Computed values

When Ag3Ca2Y [Cmmm, #65] is calculated with r²SCAN, the wavelength of the reflectance dip is 630 nm and the minimum reflectance of the dip is 47 %.

When Al2GaNb [I4/mmm, #139] is calculated with r²SCAN, the magnetic moment per atom is 0.0 μB/atom.

We ran r²SCAN on GaPt5Ti6 [C2/m, #12] and found that its Fermi-level DOS projected onto Ti 3d orbitals (per eV per Ti atom) is 0.81, its Fermi-level DOS projected onto Pt 5d orbitals (per eV per Pt atom) is 0.22, its Fermi-level DOS projected onto Ga 4s orbitals (per eV per Ga atom) is 0.027 and its Fermi-level DOS projected onto Ga 4p orbitals (per eV per Ga atom) is 0.17.

When Ni2MnAl [P4/mmm] is calculated with r²SCAN, the Fermi-level DOS projected onto Ni 3d orbitals (per eV per Ni atom) is 0.32, the Fermi-level DOS projected onto Mn 3d orbitals (per eV per Mn atom) is 0.20 and the Fermi-level DOS projected onto Al 3p orbitals (per eV per Al atom) is 0.25.

When N4Y3Zr [Cmmm, #65] is calculated with r²SCAN, the intrinsic resistivity at 300 K is 17 μΩ cm.

We ran r2SCAN+rVV10 on AgDyRaTe3 [Cmcm, #63] and found that its minimum Ag–Te interatomic distance is 2.79 Å, its minimum Dy–Te interatomic distance is 3.08 Å and its minimum Ra–Te interatomic distance is 3.54 Å.

When orthorhombic calcium stannate(010) is calculated with G0W0 from r2SCAN, with the vacuum from r2SCAN (remark: from the mean of two faces 1.5 eV apart; about 1.3 eV more on a face of like energy), the surface G0W0 ionization potential is 7.29 eV and the surface EA (G0W0) is 2.52 eV. When CaSnO3 (Pnma) is measured, the surface ionisation energy is 8.207 eV (film, 17 nm, in situ UPS).

We ran GGA-PBEsol on Mg6ZrSn [Amm2] and found that its intrinsic resistivity at 300 K is 21 μΩ cm.